Formula & Symmetry & Functional & Result \\
\hline
zinc oxide (11-20) on tin monoxide (001) & - & r2SCAN+rVV10 & work of separation per unit area 0.76 J/m²; shortest interatomic distance across the interface 2.74 Å; dipole-induced potential shift at the interface 1.16 eV \\
BaAu$_2$Ge$_2$ & I4/mmm & DFT (LDA) & mean atomic volume 21.6 Å³ per atom \\
Mg2GaSbO6 & R3 & a hybrid's calculation of manganese's light (HSE06 ΔSCF on r2SCAN+U's structure, scaled to measurement) & Mn²⁺ emission energy 1.779 eV \\
Ca3Al2P4 & C2/c & strained cells' stresses (r2SCAN+rVV10) & longitudinal (P-wave) modulus fed into AMSET 118 GPa \\